Computed values

1. tetragonal calcium ruthenium oxide CaRuO4 (I41/amd, #141), -3% (001) biaxial strain: r2SCAN meta-GGA magnetization M 0.0 μB/atom
2. TiMnCo2Ir2Ga2 (P-4m2): r2SCAN meta-GGA iridium 5d occupation number per atom 8.1, band center ε_5d − EF of occupied Ir states -3.33 eV, gallium 4s occupation number per atom 1.2, band center ε_4s − EF of occupied Ga states -7.78 eV, gallium 4p occupation number per atom 2.6, band center ε_4p − EF of occupied Ga states -4.08 eV
3. monoclinic strontium calcium cadmium oxide Sr4CaCdO6 (C2/m, #12): DFT (PBEsol) Hill-averaged shear modulus GH 52.97 GPa, Young's modulus (Voigt–Reuss–Hill average) 135.5 GPa, highest zone-center phonon frequency of the computed cell 453.9 cm-1, E_mix (ref. Sr2CdO3 and Sr2CaO3, both P-3m1) 1.019 meV/atom, isotropic Poisson ratio (VRH) 0.279, aggregate compressional wave velocity VP 5.688 km s⁻¹
4. tetragonal Sr-Pd-Zn-Ga compound Sr2Pd4ZnGa3 (P-4m2, #115): r2SCAN meta-GGA L* (CIELAB colour) 86, a* value -4, colour coordinate b* 13, colour coordinate C* (CIELAB) 13
5. orthorhombic CdAlNO (Pmc21, #26): r2SCAN meta-GGA low-frequency dielectric constant 10
6. Fe2Au6Ag (C2/m): PBEsol+DMFT maximum long-time d-shell magnetic moment in the paramagnetic phase 2.753 μB, instantaneous d-shell moment (maximum over sites) 2.853 μB
7. orthorhombic Te2SO7 (Pmn21, #31): r2SCAN+rVV10 c-axis electron effective mass 0.40 m_e, electron effective mass me* along the b direction 1.6 m_e, a-axis electron effective mass 1.9 m_e
8. orthorhombic manganese telluride MnTe2 (Cmce, #64), +1.6% (001) biaxial strain: PBEsol+DMFT calculated energy band gap 0.0 eV
9. rhombohedral Mg2ScSbO6 (R3, #146): a hybrid's calculation of manganese's light (HSE06 ΔSCF on r2SCAN+U's structure, scaled to measurement) emission energy Eem of Mn²⁺ 1.767 eV
10. tetragonal ZnAl2GeN4 (I-42m, #121): r2SCAN+rVV10 elastic shear modulus 116 GPa, E 293 GPa
11. rhombohedral yttrium gallium telluride YGaTe2 (R-3m, #166): r2SCAN+rVV10 bulk/shear modulus ratio 1.35, longitudinal acoustic velocity 3.54 km s⁻¹, transverse speed of sound 2.16 km s⁻¹, Debye-averaged speed of sound 2.38 km s⁻¹, Debye temperature (ΘD) 227 K, minimum lattice thermal conductivity 0.45 W m⁻¹ K⁻¹
12. monoclinic ZrTa6C3S6 (C2/m, #12): r2SCAN meta-GGA L* (CIELAB colour) 67, a* value 1, colour coordinate b* 6, colour coordinate C* (CIELAB) 7